Simulation summary

With DFT-r2SCAN, we obtain for Mn2 S1 Se1 [Pmma, No. 51] a shear elastic modulus of 13 GPa and a Young's modulus E of 31 GPa. With DD-RSH-CAM, we obtain for V(Se) in Ag2 Al1 B1 Se4 [I-4, No. 82] a charge-state transition level (0/+2) referenced to the VBM of 1.11 eV, a charge-state transition level (0/+2) under the CBM of 1.68 eV, an acceptor ionization energy (-1/0) of 2.05 eV, a charge-state transition level (-1/0) under the CBM of 0.74 eV, a charge-state transition level (-2/-1) referenced to the VBM of 2.67 eV and a charge-state transition level (-2/-1) under the CBM of 0.12 eV. With DFT-r2SCAN, we obtain for Hf2Co7 [Fmmm] a Co–Co nearest-neighbor distance of 2.27 Å and a minimum Hf–Co interatomic distance of 2.69 Å. With SCAN, we obtain for Pd2AuAgSn [P3m1] (remark: doubtful: it includes the strain energy of another functional's geometry) an E_f of -0.19 eV/atom. Calculations on B4 Cs2 S9 Si1 [C2, No. 5] with DFT-HSE06 yield a theoretical minimum direct band gap of 3.50 eV and a theoretical band gap including spin-orbit coupling of 3.34 eV. Calculations on Ca1 O3 S1 Sr3 [Pm-3m, No. 221] with SG4 (remark: doubtful: the cell and its end members may not have kept one structure) yield a mixing energy relative to Sr3CaO4 and Sr3CaS4 in the Pm-3m structure of 256.1 meV per atom. With r2SCAN with spin–orbit coupling, we obtain for C10H4Cl2N4S4 [P21/c, No. 14] a valence-band spin splitting Δ_v of 0.00 meV, a linear spin-splitting coefficient for holes of 0.00 eV Å, a spin-orbit-induced spin splitting in the conduction band of 0.00 meV and a SOC-induced spin-splitting parameter α (conduction band) of 0.00 eV Å. Calculations on Ga1 Pt9 V2 [P4/mmm, No. 123] with DFT-r2SCAN yield an ω_p of 3.54 eV, an RMS Fermi velocity of 3.64 ×10⁵ m/s, a resistivity–mean free path product (ρλ) of 15.6 ×10⁻¹⁶ Ω m², a lowest free-carrier plasma energy of 2.44 eV, a largest principal value of ω_p of 3.98 eV and a resistivity–mean free path product along the best axis of 12.7 ×10⁻¹⁶ Ω m². Calculations on Co2 Cu1 In2 [I4/mmm, No. 139] (uniaxially strained by -1.2% along [100]) with DFT-PBEsol yield a unit-cell edge length c of 16.49 Å, a density of 9.363 g cm⁻³, an average nearest-neighbor distance of 2.607 Å, a minimum distance from Co to its nearest neighbors of 2.423 Å, a maximum first-shell Co–neighbour separation r_max of 3.001 Å and a mean transverse normal strain of 0.555 %. With GAM, we obtain for antiperovskite Ca3SnO [Pm-3m] (-1.5% uniaxial strain along [111]) (remark: doubtful) a lowest optical phonon frequency at Γ (imaginary shown as negative) of 124.8 cm^-1. Calculations on C4H15N5O5S [P-1, No. 2] with r2SCAN+rVV10 yield a C 2p orbital occupancy per atom of 2.5, a band center ε_2p − E_VBM of occupied C states of -5.25 eV, a H 1s orbital occupancy per atom of 0.5, a band center ε_1s − E_VBM of occupied H states of -6.10 eV, an O 2p orbital occupancy per atom of 4.9 and a band center ε_2p − E_VBM of occupied O states of -2.59 eV. Calculations on Te vacancy in CsErCdTe3 [Cmcm] (site 8f at 0 0.38 0.54, in the growth that favours it most) with r2SCAN+rVV10 with HSE06 band edges (remark: further charges may be stable) yield a formation energy (E_F = E_g/2) of 1.42 eV. Calculations on La1 Nb2 O7 Rb1 [Imma, No. 74] with r2SCAN+rVV10 yield a mean atomic volume of 15.1 Å3/atom. With RPA@PBEsol, we obtain for L10 PtFe (remark: not the ground state; doubtful: it includes the strain energy of another functional's geometry) an E_f of -0.32 eV/atom. As measured, it has a formation enthalpy of -45.9 kJ/mol. Calculations on Ag1 Ca1 S3 Y1 [Cmcm, No. 63] with r2SCAN shifted to the HSE06 gap yield a refractive index for 589 nm light polarised parallel to the a-axis of 2.63, a refractive index along the b axis at 589 nm of 2.60 and a refractive index n in the crystallographic c direction at λ = 589 nm of 2.58. With r2SCAN with spin–orbit coupling, we obtain for Ra2GdNbO6 [Fm-3m] a gadolinium orbital moment m_orb for S ∥ a of 0.012 μB. Calculations on a TiAl(101) coating on SiO2(0001) (quartz structure) with r2SCAN+rVV10 with HSE06 band edges yield an n-type Schottky barrier of 2.03 eV. With r2SCAN with spin–orbit coupling, we obtain for Cs2 Se3 [Cmc21, No. 36] a r2SCAN+SOC band gap of 1.02 eV. Calculations on F6 Fe1 Sr2 [P21/c, No. 14] with r2SCAN+U yield a bulk modulus of 45 GPa. With MACE-MPA-0 (machine-learned potential), we obtain for Ti3VW2Rh3Ga3 [Imm2] (remark: not the ground state) a polycrystalline transverse sound velocity of 2.846 km/s and a Debye temperature from elastic constants of 388.4 K. Calculations on Cu2 Ge1 Hg1 S4 [P1, No. 1] with DFT-r2SCAN yield a mean atomic volume of 20.3 Å3/atom. As measured, Cu2 Ge1 Hg1 S4 (I-42m) has a volume of 19.84 Å³/atom (diffraction). With r2SCAN+rVV10, we obtain for Br6 Pb1 Pr1 Rb1 [P-31c, No. 163] an electron band mass of 16.00 m_e. Calculations on magnesium orthostannate (Mg2SnO4) [Pbam, No. 55] with DFT-r2SCAN yield an energy separation ΔE to the next valence band of 0.15 eV. Calculations on NaFe2F6 [P42nm] with r2SCAN+U yield a theoretical minimum direct band gap of 2.93 eV.